First-principles data

- In3GaTeSe3 (space group Pm): r²SCAN volume per atom 28.2 Å3/atom
- MgTi3Ru4 (space group R-3m): HSE06 volume per atom 14.2 Å3/atom
- BaMgGa3 (space group I-4m2): r²SCAN volume per atom 23.7 Å3/atom
- FePdS2 (space group P-6m2), -2% uniaxial strain parallel to [0001]: r²SCAN (remark: doubtful) volume per atom 15.9 Å3/atom
- MgLuZn (space group P-62m): vdW-DF-cx volume per atom 20.7 Å3/atom
- Y6Ni2Pd (space group Immm): r²SCAN volume per atom 24.2 Å3/atom
- Mg2Al2O5 (space group Cmcm): r²SCAN volume per atom 9.3 Å3/atom
- SrAg5In2 (space group Immm): r²SCAN volume per atom 22.9 Å3/atom
- Y3IrIn3Si2 (space group P-62m): r²SCAN volume per atom 21.6 Å3/atom
- Bi6CoO8(SO4)2 (space group C2): r2SCAN+U volume per atom 14.5 Å3/atom [lab value: volume 14.26 Å³/atom (293 K, diffraction)]
- Ra2BiO4 (space group I4/mmm): r²SCAN volume per atom 19.3 Å3/atom
- FeNiPtCu (space group I-4m2): r²SCAN volume per atom 12.4 Å3/atom
- antiperovskite Ca3SnO: MACE-MPA-0 (machine-learned potential) volume per atom 23.1 Å3/atom [lab value: volume 22.59 Å³/atom (diffraction)]
- RbNaTiO3 (space group C2/c): r²SCAN volume per atom 14.9 Å3/atom
- FeCrTi2Si2O10 (space group C2): r2SCAN+U volume per atom 11.3 Å3/atom
- W2Nb2Ge3Si5 (space group P4mm): SevenNet-l3i5 (machine-learned potential) volume per atom 14.7 Å3/atom